HSE06+D3 predicts that Cs₂NO₂Cl [#26] has a cell volume per atom of 24.9 Å³/atom.

LDA predicts that NiCl [#225] (remark: doubtful) has a cell volume per atom of 13.3 Å³/atom.

PBE gives Bi₂FeDy₄ [#122] a cell volume per atom of 27.3 Å³/atom.

r²SCAN+U gives FeLi₂O₄ [#70] a cell volume per atom of 10.8 Å³/atom.

PBE+D4 gives B2 AgMg (10 GPa) a cell volume per atom of 16.0 Å³/atom. Experimentally, AgMg (Pm-3m) at ambient pressure has a volume of 18.00 Å³/atom (diffraction).

LDA gives Hg₂Pt [#123] a cell volume per atom of 21.2 Å³/atom. As measured, it has a volume of 21.33 Å³/atom (diffraction).

rigid-ion Morse (force field) gives tetragonal rutile SnO₂ (4 GPa) a cell volume per atom of 11.8 Å³/atom. As measured, SnO2 (P42/mnm) at ambient pressure has a volume of 11.92 Å³/atom (diffraction).

optB86b-vdW predicts that K2PtAs2 [Cmcm] has a cell volume per atom of 27.0 Å³/atom.